First-principles data

We ran r2SCAN on orthorhombic Ti$_{3}$Zn$_{2}$Sn [Cmmm, #65] and found that its energy above the hull (EAH) is 40 meV per atom, its E$_{coh}$ per atom is 3.68 eV per atom, its DOS at the Fermi level is 0.24 per eV per atom, its bare Sommerfeld coefficient is 3.48 mJ/(mol K²), its D$_{calc}$ is 6.49 g cm⁻³ and its heat of formation with spin-orbit effects included is -0.308 eV per atom.

When tetragonal Sr$_{5}$Rh$_{2}$Bi [I4/mcm, #140] is calculated with r2SCAN, the energy above the hull (EAH) is 0.0 meV per atom, the E$_{coh}$ per atom is 3.28 eV per atom, the DOS at the Fermi level is 0.49 per eV per atom, the bare Sommerfeld coefficient is 9.20 mJ/(mol K²), the D$_{calc}$ is 5.45 g cm⁻³ and the heat of formation with spin-orbit effects included is -0.502 eV per atom.

We ran r2SCAN on rhombohedral SrZrP$_{2}$ [R3m, #160] and found that its energy above the hull (EAH) is 85 meV per atom, its E$_{coh}$ per atom is 4.91 eV per atom, its DOS at the Fermi level is 0.12 per eV per atom, its bare Sommerfeld coefficient is 1.12 mJ/(mol K²) and its D$_{calc}$ is 4.27 g cm⁻³.

When orthorhombic LaY$_{3}$In$_{2}$ [Pmc2$_{1}$, #26] is calculated with r2SCAN, the energy above the hull (EAH) is 14 meV per atom, the E$_{coh}$ per atom is 4.00 eV per atom, the DOS at the Fermi level is 0.75 per eV per atom, the bare Sommerfeld coefficient is 10.68 mJ/(mol K²) and the D$_{calc}$ is 5.95 g cm⁻³.

We ran r2SCAN on orthorhombic Fe$_{2}$CuGe$_{2}$ [Pmma, #51] and found that its energy above the hull (EAH) is 52 meV per atom, its E$_{coh}$ per atom is 4.19 eV per atom, its DOS at the Fermi level is 0.28 per eV per atom, its bare Sommerfeld coefficient is 3.25 mJ/(mol K²) and its D$_{calc}$ is 7.88 g cm⁻³. In the lab, it shows a Sommerfeld coefficient of 25.2 mJ/(mol K²) (at a low temperature, from the heat capacity, on a polycrystal).

We ran r2SCAN on tetragonal TiPt$_{12}$Ga$_{3}$ [P4/mmm, #123] and found that its energy above the hull (EAH) is 5 meV per atom, its E$_{coh}$ per atom is 5.68 eV per atom, its DOS at the Fermi level is 0.60 per eV per atom, its bare Sommerfeld coefficient is 22.7 mJ/(mol K²), its D$_{calc}$ is 18.02 g cm⁻³ and its heat of formation with spin-orbit effects included is -0.571 eV per atom.

We ran r2SCAN on tetragonal HfZr$_{2}$TaN [P4/mmm, #123] and found that its energy above the hull (EAH) is 96 meV per atom, its E$_{coh}$ per atom is 6.84 eV per atom, its DOS at the Fermi level is 0.56 per eV per atom, its bare Sommerfeld coefficient is 6.60 mJ/(mol K²), its D$_{calc}$ is 10.29 g cm⁻³ and its heat of formation with spin-orbit effects included is -0.744 eV per atom.

When hexagonal CaNiZn [P6$_{3}$/mmc, #194] is calculated with r2SCAN, the energy above the hull (EAH) is 72 meV per atom, the E$_{coh}$ per atom is 2.91 eV per atom, the DOS at the Fermi level is 0.49 per eV per atom, the bare Sommerfeld coefficient is 3.51 mJ/(mol K²) and the D$_{calc}$ is 4.65 g cm⁻³.